Simulation summary

1. InSb2S4Cl (C2/m), S on Cl's site: HSE06 hybrid DFT (remark: further charges may be stable) (+/-) thermodynamic transition level above the valence band edge 0.12 eV, (+/-) thermodynamic transition level below the conduction band edge 2.08 eV
2. Mg-Rh-Pt compound MgRh₆Pt (C2/m): DFT (PBEsol) (remark: doubtful: the average over energy may be far from the value at the Fermi level itself, and can even change the other way) electronic density of states near the Fermi level (within about 0.2 eV) 1.193 states/eV per atom
3. germanium nitride (I4̄3d): r2SCAN shifted to the HSE06 gap static refractive index n(0) 2.19, high-frequency relative permittivity 4.80, optical constant n at 589 nm 2.25, Abbe number V_d 29, direct optical absorption onset E_onset at 1 μm⁻¹ 3.49 eV, calculated absorption onset relative to the band gap 0.07 eV [measured: Ge3N4 (Fd-3m): refractive index 2.4 (Brillouin scattering combined with laser ultrasonics)]
4. NbO₂I (Pnma): r2SCAN+rVV10 distance between the nearest niobium and oxygen atoms 1.79 angstrom, distance between the nearest niobium and iodine atoms 2.96 angstrom
5. Pb₂Si₃O₆(TeO₃)₂ (P2₁3), (110) face: r2SCAN meta-GGA surface ionisation energy 5.97 eV
6. Fe₂NiB (iron nickel boride) (I4̄), (231) face: r2SCAN meta-GGA surface energy 2.54 J/m²
7. Hf₂PdSb₃ (hafnium palladium antimonide) (P4̄m2): r2SCAN meta-GGA magnitude of e²qQ/h at the Pd site 145 MHz, maximum palladium nuclear quadrupole resonance (NQR) frequency 43.6 MHz
8. Y-Co-Ni-Zn compound Y₂CoNiZn (Imm2): r2SCAN meta-GGA mean atoms-in-molecules (AIM) basin volume for Y 16.2 Å3, mean atoms-in-molecules (AIM) basin volume for Co 20.1 Å3, mean atoms-in-molecules (AIM) basin volume for Ni 19.8 Å3, mean atoms-in-molecules (AIM) basin volume for Zn 19.6 Å3
9. Zn₂MoO₄(TeO₃) (P2₁), missing Te atom (v_{Te}), in the growth that favours it most: r2SCAN with HSE06 band edges (remark: further charges may be stable) defect formation energy of the +2 charge state for E_F at the valence band edge 2.77 eV, defect formation energy of the +1 charge state for E_F at the valence band edge 3.12 eV, defect formation energy of the 0 charge state for E_F at the valence band edge 4.81 eV, defect formation energy of the -1 charge state for E_F at the valence band edge 7.45 eV, defect formation energy of the -2 charge state for E_F at the valence band edge 10.10 eV, defect formation energy of the -3 charge state for E_F at the valence band edge 13.46 eV
10. FrKF₂ (francium potassium fluoride) (R3̄m), -1.2% biaxial strain in the (0001) plane: HSE06+BSE binding energy of the first direct exciton 0.932 eV, lowest dipole-allowed exciton energy 6.137 eV, n at 589 nm including e–h interaction 1.609
11. Ti-W-Fe compound TiWFe₄ (F4̄3m): r2SCAN + spin-orbit coupling Ti orbital moment for magnetization along the a axis -0.027 μB, W orbital moment for magnetization along the a axis 0.095 μB, Fe orbital moment for magnetization along the a axis 0.053 μB
12. Cs₄PbU₃O₁₂ (cesium lead uranium oxide) (Im3̄m): HSE06 hybrid DFT calculated smallest direct gap 3.78 eV, calculated E_g^SOC 3.04 eV, calculated direct band gap with SOC 3.04 eV
13. Re-Tc compound Re₂Tc (R3̄m): r2SCAN meta-GGA average volume per atom 14.6 A^3/atom
14. TbCuW₂O₈ (terbium copper tungsten oxide) (P1̄), Zn interstitial defect (Znᵢ): the study of a defect (r2SCAN, against HSE06's band edges) energy of formation of the defect with the Fermi energy at the gap centre, in the growth limit that favours it 2.62 eV, energy to form the interstitial from its elemental reservoir at a mid-gap Fermi level 0.56 eV
15. NaFe(SeO₄)₂ (C2/m): r2SCAN+U E above hull 0.0 meV per atom, mass per unit volume 3.78 g/cm³
16. Mg14ZnFeO16 (Pmmm): r2SCAN+U B/G 1.38, longitudinal sound velocity v_L 9.16 km/s, transverse sound velocity 5.56 km/s, Debye-averaged speed of sound 6.14 km/s, Debye characteristic temperature 867 K, κ_min 2.5 W/mK
17. AcUPO2 (Cmcm): r2SCAN meta-GGA hole eff. mass (c direction) 0.18 m0, a-axis hole mass m_h,a 0.32 m0, hole mass along the b-axis 15 m0
18. TiP3TeO12 (R3c): r2SCAN meta-GGA average volume per atom 14.0 A^3/atom
19. Mo-Ir compound MoIr (P4/mmm): AM05 heat of formation -0.31 eV per atom
20. clinopyroxene CaCoGe₂O₆: r2SCAN+U elastic constant C46 6.9 GPa
21. cobalt antimony sulfide (Pbca), hole trapped by its own lattice distortion: r2SCAN meta-GGA (remark: no self-trapped carrier was found) polaron self-trapping energy 0.00 eV
22. La-Mg-Cu compound La₈MgCu₂ (C2/m): r2SCAN meta-GGA unscreened intraband plasma energy 2.74 eV, minimum Drude plasma frequency over polarization directions 2.43 eV, lowest plasmon frequency 10.54 eV, −ε′/ε″ (633 nm) 0.58, percentage of solar radiation absorbed by an opaque slab 33 %, VLT (10 nm film) 23 %
23. δ′-dititanium nitride (I4₁/amd): r2SCAN meta-GGA Δa/a (%) per 1% ΔV/V 0.29, % change in c per 1% change in cell volume 0.43
24. Ru-Rh-Co compound Ru₃RhCo₃ (R3m): r2SCAN meta-GGA (remark: doubtful) heat of formation 0.16 eV per atom
25. NaSn₃₀MoSe₃₂ (sodium tin molybdenum selenide) (Cm): r2SCAN+rVV10 G 18 GPa, Young's modulus of elasticity 45 GPa
26. HgCd₅S₃Se₃ (P3m1): r2SCAN meta-GGA (remark: doubtful) relative permittivity ε_r (electronic contribution, averaged over directions) 6.761, directionally averaged long-wavelength refractive index 2.600
27. PbZrO3 (Pba2): r2SCAN meta-GGA Pb 6s PDOS per atom integrated over occupied states 1.8, mean energy of the filled lead 6s states measured from the valence band edge -5.46 eV, Pb 6p PDOS per atom integrated over occupied states 0.9, mean energy of the filled lead 6p states measured from the valence band edge -2.69 eV, Zr 4d PDOS per atom integrated over occupied states 1.8, mean energy of the filled zirconium 4d states measured from the valence band edge -3.14 eV
28. Mg-terminated KMgF₃(001) covered by Pt(111): r2SCAN+rVV10 (remark: this method failed a lab check: a work of adhesion's change between two substrates) ideal work of separation 0.580 J/m², adhesion energy W_ad (capped at twice the metal's surface energy) 0.577 J/m², equilibrium contact angle 137 °
29. PbMgNiF₆ (lead magnesium nickel fluoride) (P3̄1c): r2SCAN+U Pb 6s PDOS per atom integrated over occupied states 1.9, mean energy of the filled lead 6s states measured from the valence band edge -4.45 eV, Pb 6p PDOS per atom integrated over occupied states 0.6, mean energy of the filled lead 6p states measured from the valence band edge -3.76 eV, Ni 3d PDOS per atom integrated over occupied states 8.1, mean energy of the filled nickel 3d states measured from the valence band edge -1.83 eV
30. CaScGa (P4/nmm): r2SCAN meta-GGA lightness in the CIE L*a*b* color space 73, CIE 1976 a* coordinate 3, CIELAB yellow-blue coordinate b* -5, C* 6
31. Y-Ni-Ag-In compound Y₃NiAg₂In₃ (P6̄2m): r2SCAN meta-GGA In 5s PDOS per atom integrated over occupied states 1.2, occupied In 5s band center relative to the Fermi level -5.79 eV, In 5p PDOS per atom integrated over occupied states 2.5, occupied In 5p band center relative to the Fermi level -2.37 eV
32. arsenic pentoxide (P2₁2₁2₁), missing O atom (v_{O}), site 4a at 0.1 0.32 0.54: DD-RSH-CAM (2+/+) thermodynamic transition level above the valence band edge 4.12 eV, (2+/+) thermodynamic transition level below the conduction band edge 1.79 eV, (+/0) thermodynamic transition level above the valence band edge 4.48 eV, (+/0) thermodynamic transition level below the conduction band edge 1.43 eV, (0/-) thermodynamic transition level above the valence band edge 4.79 eV, (0/-) thermodynamic transition level below the conduction band edge 1.12 eV